DFT results

## CdP2 (space group I4122), As on P's site, in the growth that favours it most
r2SCAN with HSE06 band edges results
ΔH_f (E_F = E_VBM + E_g/2): 0.11 eV

## EuCuSF (space group P4/nmm)
PBEsol+U results
highest spin moment of any atom: 6.735 Bohr magnetons

## CaAl2SiO6 (space group Cc), P on Si's site
r2SCAN with HSE06 band edges results
(+/-) defect level above the top of the valence band: 4.71 eV
(+/-) defect level below the bottom of the conduction band: 1.94 eV

## Fm-3m ZrN(100) on P4/nmm LaCuOS(001)
r2SCAN+rVV10 results
closest atomic contact across the interface: 2.04 Å
interfacial dipole energy: -1.45 eV

## MnNiCu2 (space group I4/mmm)
PBEsol results
total magnetic moment per atom: 1.0 μ_B/atom

## ScCrMn (space group I2_12_12_1, #24)
r2SCAN results
total magnetic moment per atom: 0.0 μ_B/atom

## Zr9Si15Ge2C22 (space group Cm, #8), well-separated dopants
SCAN+rVV10 results
remark: doubtful: it includes the strain energy of another functional's geometry
energy change ΔE on forming the pair from isolated defects: -1.089 eV

## CuO2F (space group C2221)
vdW-DF-C09 results
atomic volume: 10 Å³ per atom

## K2SrOsO5 (space group Immm, #71)
r2SCAN results
VB1–VB2 splitting in the spin channel of the VBM: 0.00 eV

## Al3O4F (space group Cmcm, #63)
r2SCAN results
total magnetic moment per atom: 0.0 μ_B/atom

## CoPO4 (space group Pca21)
HSE06 results
magnitude of the largest Co magnetic moment within atomic spheres: 2.99 Bohr magnetons
magnitude of the largest O magnetic moment within atomic spheres: 0.14 Bohr magnetons
measured: CoPO4 (Pnma): ordered moment = 3.1 μB (for Co, neutron powder diffraction)

## V4Nb2MoWS16 (space group Amm2, #38)
rVV10 results
atomic volume: 19 Å³ per atom

## K2Sn2S5 (space group C2/c), Cl substituting for S (site 1 of 3), 1 in 20
r2SCAN+rVV10 results
net spin magnetic moment per cell: 1 Bohr magnetons
highest spin moment of any atom: 0.108 Bohr magnetons

## calcite CaCO3 (space group R-3c)
r2SCAN results
principal component of the electric field gradient at the oxygen site: 12.2 ×10²¹ V/m²
electric field gradient asymmetry η at the oxygen nucleus: 0.95
O quadrupolar coupling magnitude: 7.55 MHz
highest O NQR frequency: 2.02 MHz

## K4HfS4 (space group P-1, #2)
r2SCAN+rVV10 results
energy above hull (E_hull): 0.0 meV per atom
cohesive energy per atom: 4.13 eV/atom
mass density: 2.72 g/cm^3
DFT+SOC formation energy: -1.612 eV/atom

## Ba3Mg2Cu2As4 (space group P-3m1, #164)
SevenNet-l3i5+D3(BJ) (machine-learned potential) results
bulk modulus B: 53 GPa

## Na2ZrSnS4 (space group P2/m, #10)
r2SCAN results
atomic volume: 22 Å³ per atom

## SrMgPt (space group P4/nmm, #129)
r2SCAN results
DOS at E_F with SOC: 0.32 per eV per atom

## Bi2MnTiO6 (space group Pm, #6)
r2SCAN+U results
calculated E_gap: 1.7 eV

## In3Al3PAs5 (space group R3, #146), neutral In vacancy (V_In), 24-atom cell, μ_i = μ_i(pure element)
LDA results
remark: doubtful: it includes the strain energy of another functional's geometry
defect formation energy: 3.7 eV

## CsNaVTe3 (space group Cmcm, #63)
r2SCAN+rVV10 results
atomic volume: 36 Å³ per atom

## orthorhombic CsCaI3(010), terminated by CsI over I, from the bulk band edges
r2SCAN+rVV10 results
surface ionisation energy: 5.6 eV

## CeHICl (space group P-3m1, #164)
r2SCAN+rVV10 results
minimum cerium–hydrogen bond distance d_min: 2.35 Å
minimum cerium–chlorine bond distance d_min: 2.90 Å
minimum hydrogen–iodine bond distance d_min: 3.19 Å

## NiRhF4 (space group P-1)
r2SCAN+U results
bulk modulus B: 104 GPa

## Zr3RuZn2 (space group P-3m1)
r2SCAN results
spectral reflectance R(λ) at 450 nm: 46 %
spectral reflectance R(λ) at 550 nm: 55 %
spectral reflectance R(λ) at 633 nm: 58 %
spectral reflectance R(λ) at 650 nm: 59 %

## Cd2Sn2Sb3As(100) (space group C2, #5), terminated by CdSn over SbAs
r2SCAN+rVV10 results
WF: 4.2 eV

## C12H8N2O4S (space group C2/c, #15)
r2SCAN+rVV10 results
minimum carbon–hydrogen bond distance d_min: 1.08 Å
minimum oxygen–nitrogen bond distance d_min: 1.23 Å
closest C–C contact distance: 1.38 Å
minimum carbon–sulfur bond distance d_min: 1.76 Å

## La2CuCdAs2O2 (space group P-4m2, #115)
r2SCAN results
average partial charge on lanthanum by Bader partitioning: 2.02 e
average partial charge on copper by Bader partitioning: 0.19 e
average partial charge on cadmium by Bader partitioning: 0.44 e
average partial charge on arsenic by Bader partitioning: -0.98 e
average partial charge on oxygen by Bader partitioning: -1.35 e

## Sc2HfP (space group Cmcm)
r2SCAN results
plasma energy ħω_p: 2.67 eV
Fermi velocity v_F (rms): 2.92 ×10⁵ m/s
product of resistivity and mean free path: 21.0 ×10⁻¹⁶ Ω m²
minimum plasma energy ħω_p: 1.13 eV
Drude plasma energy (maximum over directions): 3.51 eV
product of bulk resistivity and mean free path (ρ_0λ) along the optimal axis: 11.8 ×10⁻¹⁶ Ω m²

## YPdZn (space group C2/m, #12)
r2SCAN results
plasma energy ħω_p: 4.44 eV
Fermi velocity v_F (rms): 4.98 ×10⁵ m/s
product of resistivity and mean free path: 13.8 ×10⁻¹⁶ Ω m²
minimum plasma energy ħω_p: 3.39 eV
Drude plasma energy (maximum over directions): 5.29 eV
product of bulk resistivity and mean free path (ρ_0λ) along the optimal axis: 10.5 ×10⁻¹⁶ Ω m²

## SmSbTe(001) (space group P4/nmm, #129), terminated by Te over Sm
r2SCAN+rVV10 results
outward shift δz of outer Te atoms with respect to mid-slab: 0.06 Å

## In3AlN3P (space group P3m1, #156)
r2SCAN results
a-axis length: 3.560 Å
lattice parameter c: 11.94 Å
mass density: 5.630 g/cm^3
mean distance to the closest neighbouring atom: 2.119 Å